Mn7SiO12 (I41/acd): theory against experiment

Volume
- lab: 10.38 Å³/atom (diffraction)
- lab: 10.38 Å³/atom (diffraction)
- lab: 10.33 Å³/atom (diffraction)
- calculated, PBEsol: 10.21 Å³/atom
- calculated, PBE: 10.62 Å³/atom
- calculated, vdW-DF-cx: 10.32 Å³/atom
- calculated, r2SCAN: 10.42 Å³/atom
- calculated, LAK: 10.68 Å³/atom
- calculated, r²SCAN+rVV10: 10.34 Å³/atom
- calculated, r²SCAN+U, at 300 K with vibrations: 10.64 Å³/atom
- calculated, HSE06: 10.39 Å³/atom
- calculated, rVV10: 10.69 Å³/atom
- calculated, LDA: 9.74 Å³/atom
- calculated, MS2: 10.33 Å³/atom
- calculated, RPBE: 10.96 Å³/atom
- calculated, PBE0: 10.38 Å³/atom
- calculated, SCAN: 10.36 Å³/atom

Density
- lab: 4.8 g/cm³ (braunite)
- lab: 4.77 g/cm³ (braunite, single crystal, measured density)
- lab: 4.76 g/cm³ (braunite)
- calculated, r2SCAN: 4.82 g/cm³
- calculated, r²SCAN+U: 4.77 g/cm³

Heat capacity at 300 K
- lab: 380.2 J/(mol K) (heat capacity, braunite, powder, 298 K, adiabatic calorimetry)
- lab: 380.8 J/(mol K) (heat capacity, 298.15 K, evaluated compilation)
- calculated, r²SCAN+U, quasi-harmonic to first order, at constant pressure, with the electrons' part, if any: 376 J/(K mol Mn7SiO12)

Lattice constant c
- lab: 18.76 Å (braunite)
- calculated, BLYP: 18.9 Å
- calculated, B3LYP: 18.8 Å
- calculated, HSE06: 18.66 Å
- calculated, HSEsol: 18.52 Å
- calculated, MS2: 18.6 Å
- calculated, vdW-DF3-opt2: 18.59 Å
- calculated, r²SCANh: 18.64 Å
- calculated, r2SCAN: 18.68 Å
- calculated, r²SCAN+D4: 18.65 Å
- calculated, LDA: 18.23 Å
- calculated, LAK: 18.85 Å
- calculated, PBE0: 18.65 Å
- calculated, PBE: 18.71 Å
- calculated, r²SCAN+rVV10: 18.64 Å

Lattice constant a
- lab: 9.426 Å (diffraction)
- calculated, HSE06: 9.437 Å
- calculated, MS2: 9.424 Å
- calculated, HSEsol: 9.356 Å
- calculated, BLYP: 9.621 Å
- calculated, LDA: 9.246 Å
- calculated, r²SCANh: 9.422 Å
- calculated, PBE+U: 9.604 Å
- calculated, PBE: 9.53 Å
- calculated, LAK: 9.522 Å
- calculated, revTPSS: 9.464 Å
- calculated, vdW-DF2: 9.677 Å
- calculated, optB88-vdW: 9.488 Å
- calculated, PBE0: 9.436 Å
- calculated, r2SCAN: 9.448 Å

Formation energy
- lab: -4261 kJ/mol, or -2.208 eV/atom (formation enthalpy, braunite, powder, 298.15 K, phase equilibrium with third-law analysis)
- lab: -4260 kJ/mol, or -2.2076 eV/atom (formation enthalpy, braunite, 298.15 K)
- calculated, r²SCAN+D4: -2.299 eV/atom
- calculated, r2SCAN: -2.233 eV/atom
- calculated, LDA: -1.922 eV/atom
- calculated, r²SCAN0: -2.271 eV/atom
- calculated, vdW-DF-cx: -1.887 eV/atom
- calculated, r²SCAN+U: -2.225 eV/atom
- calculated, PBEsol: -1.786 eV/atom
- calculated, B3LYP: -2.236 eV/atom
- calculated, rev-vdW-DF2: -1.936 eV/atom
- calculated, vdW-DF3-opt2: -1.961 eV/atom
- calculated, PBE: -1.785 eV/atom
- calculated, SCAN: -2.235 eV/atom
- calculated, HSE06: -2.087 eV/atom
- calculated, PBE0: -2.102 eV/atom